Calculated properties

compound & symmetry & case & method & remark & result & experiment \\
\hline
Cl6 Cu1 Fr2 Mn1 & I4/mmm, #139 & - & r2SCAN+U+rVV10 shifted to the HSE06 gap & - & refractive index at 589 nm (E ⊥ c) 3.07; index of refraction along c at a wavelength of 589 nm 2.01 & - \\
Cs3 Np3 S8 Zr1 & R3̄m, #166 & - & r2SCAN+rVV10 & - & magnetic moment on the neptunium atom 3.60 Bohr magnetons; magnetic moment on the zirconium atom 0.09 Bohr magnetons & - \\
O4 Si1 Sr2 & Fddd, #70 & - & r2SCAN & - & E_above_hull 53 meV per atom; cohesive energy E_c 6.05 eV atom⁻¹; ρ_calc 4.20 g/cc & O4 Si1 Sr2 (orthorhombic, Pnma): density 4.5 g/cm³ (298 K) \\
Au1 Cl6 Cu1 Rb1 & P1, #1 & - & r2SCAN+rVV10 & - & magnetization 0.047 T & - \\
As2Se3 & C2/m & Mg on As's site, site 4i at 0.3 0 0.86 & DD-RSH-CAM & - & (0/-) level relative to the valence band maximum 0.00 eV; (0/-) level's depth below the conduction band minimum 0.91 eV & - \\
Sb4 Sn1 Te7 & P3̄m1, #164 & - & r2SCAN+rVV10 & - & G-modulus 22 GPa; E 54 GPa & - \\
Pb2CdTeO6 & C2/c & - & r2SCAN & - & Te 5s electron count per atom (filled states) 0.7; VBM-referenced center of mass of the occupied Te 5s partial DOS -9.69 eV; Te 5p electron count per atom (filled states) 1.2; VBM-referenced center of mass of the occupied Te 5p partial DOS -5.45 eV; O 2p electron count per atom (filled states) 5.0; VBM-referenced center of mass of the occupied O 2p partial DOS -2.50 eV & - \\
Mg2 O3 Ti1 & Immm, #71 & u: 6.5, double counting: following, bands: pbesol, kelvin: 600 & PBEsol+DMFT at 600 K with U = 6.5 eV, paramagnetic & - & paramagnetic DMFT band gap 1.0 eV; largest persistent on-site moment along one axis in the paramagnetic DMFT solution 1.90 Bohr magnetons; maximum DMFT instantaneous local moment √⟨m_z²⟩ 2.03 Bohr magnetons & - \\
amorphous Al50La50 oxide & - & - & r2SCAN & a learned potential made the glass & static relative permittivity 17.305 & - \\
In1 P2 S3 Y6 & C2/m, #12 & - & r2SCAN & - & mean atomic volume 23.2 Å^3/atom & - \\
Al6 Pd5 Pt1 & Immm, #71 & - & r2SCAN & - & mean atomic volume 14.2 Å^3/atom & - \\
Hf3 N2 & R3̄c, #167 & - & r2SCAN & - & DOS(E_F) (with SOC) 0.30 per eV per atom; E_coh (SOC) 7.08 eV atom⁻¹ & - \\
Sc2Ru12P7 & P-6 & - & PBEsol with the coupling to phonons & - & Sommerfeld coefficient 42.85 mJ/(mol K²) & - \\
ordered Cd₀.₂₅Hg₀.₇₅Te & Pmn2₁, #31 & - & Stillinger-Weber (force field) & - & mean atomic volume 33.8 Å^3/atom & - \\
Fe1 In2 Rh4 Zn1 & P4/mmm, #123 & - & rVV10 & - & lowest zone-center optical phonon frequency (negative if imaginary) 78.52 1/cm & - \\
HoPd2Si & Pnma & - & r2SCAN & 4f moments left out & net magnetic moment μ 0.00 μB per atom & saturation moment per atom 1.92 μB (Fe3C type) \\
LiZn13 & Fm-3c & - & r2SCAN & metallic, and in good metals electrons carry most of the heat & ratio of bulk modulus to shear modulus 1.53; compressional wave velocity 4.80 km s⁻¹; transverse acoustic velocity 2.84 km s⁻¹; Debye sound velocity v_D 3.15 km s⁻¹; Debye temperature 375 K; minimum lattice thermal conductivity κ_min 0.94 W/(m·K) & - \\
Br3 Cs1 Li1 Na1 & Cmcm, #63 & - & r2SCAN+rVV10 & - & principal component of the electric field gradient at the cesium site 4.09 ×10²¹ V/m²; Cs-site field-gradient asymmetry parameter 0.20; abs(C_Q) for Cs 0.339 MHz; position of the highest-frequency peak in the cesium NQR spectrum 0.072 MHz; principal component of the electric field gradient at the sodium site -0.188 ×10²¹ V/m²; Na-site field-gradient asymmetry parameter 0.71 & - \\
Au1 In2 & I4/mcm, #140 & - & HSE06 & - & mean atomic volume 22.3 Å^3/atom & Au1 In2 (Fm-3m): volume 22.91 Å³/atom (diffraction) \\
In1 Si1 Te3 & P3̄1m, #162 & +2.4% biaxial strain in the (0001) plane, other dimensions held & HSE06+D3 & without LO-TO splitting & highest Γ-point phonon frequency 497 1/cm & - \\
As1 Co1 H1 Sr1 & P4/nmm, #129 & - & r2SCAN & the magnetic order is undecided & largest site-resolved magnetic moment 0.62 Bohr magnetons; magnetization 0.10 T; absolute DOS spin polarization at E_F 35 %; E(lowest non-FM order) − E(FM) 0.0 meV per magnetic atom & - \\
Co1 Ni3 & Pmm2, #25 & - & r2SCAN & - & ⟨q_Bader⟩(Co) 0.18 e; ⟨q_Bader⟩(Ni) -0.06 e & - \\
Ba3Bi2(PO4)4 & C2/c & - & r2SCAN & - & average vibrational frequency of the barium atoms 98 1/cm; average vibrational frequency of the bismuth atoms 100 1/cm; average vibrational frequency of the phosphorus atoms 627 1/cm; average vibrational frequency of the oxygen atoms 476 1/cm & - \\
Ni6 O8 Pt1 & Fm3̄m, #225 & - & r2SCAN+U+rVV10 & - & net magnetic moment μ 0.00 μB per atom & - \\
BaMg5As4 & P-3m1 & K on Ba's site, in the growth that favours it most & r2SCAN with HSE06 band edges & - & E_f(q = 0, E_F = E_VBM) 0.38 eV; E_f(q = -1, E_F = E_VBM) 0.39 eV & - \\
HgIn2Te4 & I-42m & - & AM05 & - & bulk elastic modulus 23 GPa & bulk modulus 29.9 GPa (defect stannite, single crystal, 77 K, ultrasonic) \\
Co5 Sb5 V4 & I4̄, #82 & - & r2SCAN & - & root-mean-square displacement of vanadium along the c axis at 298 K 0.064 angstrom; rms thermal displacement of V atoms normal to the c axis at 298 K 0.065 angstrom; root-mean-square displacement of cobalt along the c axis at 298 K 0.064 angstrom; rms thermal displacement of Co atoms normal to the c axis at 298 K 0.065 angstrom; root-mean-square displacement of antimony along the c axis at 298 K 0.065 angstrom; rms thermal displacement of Sb atoms normal to the c axis at 298 K 0.065 angstrom & - \\
Zn3CdAs4O14 & P1 & - & MACE-MPA-0 (machine-learned potential) & - & formation energy -1.44 eV atom⁻¹ & - \\
Co2 Pd1 Rh1 Se6 & R3, #146 & - & r2SCAN & - & mean atomic volume 18.2 Å^3/atom & - \\
Ge1 Pb7 Sn2 & R3m, #160 & - & HSE06 & - & density of states within about 0.2 eV of the Fermi energy 0.186 states/eV per atom & - \\
Zn3Sn3Se5Te & C2/m & - & SCAN+rVV10 & - & calculated band gap 0.00 eV & - \\
β-TaON & P21/c & - & r2SCAN & - & Ta 5d electron count per atom (filled states) 2.4; VBM-referenced center of mass of the occupied Ta 5d partial DOS -4.06 eV; O 2p electron count per atom (filled states) 4.9; VBM-referenced center of mass of the occupied O 2p partial DOS -3.49 eV; N 2p electron count per atom (filled states) 4.1; VBM-referenced center of mass of the occupied N 2p partial DOS -2.69 eV & - \\